Reported measurements

Researchers measured NaFe3(SO4)2(OH)6 (natrojarosite, R-3m, hexagonal axes, 78 atoms per cell) and found that its unit cell volume is 773.4 Å³. When SrVSeO5F (Pbca, 72 atoms per cell, 293 K, diffraction) is measured, the unit cell volume is 1015 Å³. When NdSnPt (Pnma, 12 atoms per cell, powder X-ray diffraction) is measured, the unit cell volume is 271.2 Å³. When EuH3CSO7 (P41, 52 atoms per cell, 296 K, diffraction) is measured, the unit cell volume is 554.1 Å³. Researchers measured Hg3AsSe4I (P63mc, 18 atoms per cell, single crystal, 293 K, single-crystal X-ray diffraction) and found that its unit cell volume is 514.2 Å³. Researchers measured LiNiPO4 (olivine, Pnma, Z = 4, single crystal, 300 K, Pnma setting, diffraction) and found that its unit cell volume is 274.6 Å³. When CrCl2 (Pnnm, Z = 2, X-ray powder diffraction) is measured, the unit cell volume is 138 Å³. When Si2H2O3 (R-3, hexagonal axes, Z = 12, single crystal, 100 K, single-crystal X-ray diffraction) is measured, the unit cell volume is 1075 Å³.